revTPSS gives rock salt CsF [Fm-3m] a VRH shear modulus G of 9.75 GPa, an E_Hill of 24.82 GPa, a c11 of 37.55 GPa, a c12 of 8.61 GPa and a c44 of 7.44 GPa. Experimentally, it has a shear modulus of 9.61 GPa (NaCl structure, polycrystal, 298 K, Voigt-Reuss-Hill average of single-crystal constants, from single-crystal elastic constants), a Young's modulus of 25.41 GPa (NaCl structure, polycrystal, 298 K, Voigt-Reuss-Hill average of single-crystal constants, from single-crystal elastic constants), a C11 of 44.06 GPa (NaCl structure), a C12 of 13.8 GPa (NaCl structure, single crystal, 298 K, adiabatic, ultrasonic) and a C44 of 7.75 GPa (300 K).

HSE06 gives BrCa2H3 [P-3m1] a calculated energy band gap of 2.56 eV.

r2SCAN gives Rb5LiMoO6 [P-42m] an enthalpy of formation of -1.74 eV per atom.

PET-OMAD-S (machine-learned potential) gives Ba4Cl5F3 [P-43m] a maximum zone-centre vibrational frequency of the computational cell of 214.1 cm⁻¹.

MACE-MPA-0 (machine-learned potential) gives HfZrTi2N4 (hafnium zirconium titanium nitride) [P4/mmm] (remark: without LO-TO splitting) a highest phonon wavenumber at q = 0 (without LO–TO splitting) of 553 cm⁻¹.

r²SCAN+rVV10 gives HIIn2Se3 [Cm] a net spin moment of 0.00 μB per atom.

r2SCAN predicts that the Ru-Cu-Al compound RuCu2Al [P-3m1] has a softest optical mode frequency at q = 0 (negative if unstable) of 93.76 cm⁻¹.

HSE06 predicts that RbCaI3 (rubidium calcium iodide) [Pnma] has a calculated energy band gap of 5.11 eV.

r²SCAN+rVV10 gives Tl2SiF6 [P-3m1] a V/N of 14.8 A^3/atom.

r2SCAN predicts that double perovskite Ca2LuO6Sb (remark: without LO-TO splitting) has a highest phonon wavenumber at q = 0 (without LO–TO splitting) of 732 cm⁻¹.

VASP (PBE+U) gives the Ca dopant in Al12Ga24N36 a defect level position above E_v of 0.8774 eV, a peak temperature in the DLTS spectrum of 385 K, an emitted photon energy hν of 2.53 eV and a radiative capture coefficient for electrons of 0.167 10⁻¹³ cm³/s.

r2SCAN predicts that garnet-type Ca3In2O12Si3 has an enthalpy of formation of -2.94 eV per atom.

r2SCAN gives Mg2Nb3F15 (magnesium niobium fluoride) [P2/m] a ρ of 3.05 g cm⁻³, an E_coh of 5.11 eV per atom and a density of states at the Fermi level of 0.22 per eV per atom.

r2SCAN gives hexagonal GaInO3 a V/N of 11.5 A^3/atom. Experimentally, GaInO3 (P63/mmc) has a volume of 11.42 Å³/atom (diffraction).

PBE gives monoclinic Ga2O3 (+3% biaxial strain in the (001) plane) an E_strained − E_unstrained of 18.54 meV/atom and an average in-plane stress (σ_xx + σ_yy)/2 (tensile > 0) of 9.050 GPa.

SevenNet-0 (machine-learned potential) gives Cu4InGa3O8 (copper indium gallium oxide) [P2/m] an enthalpy of formation of -1.29 eV per atom.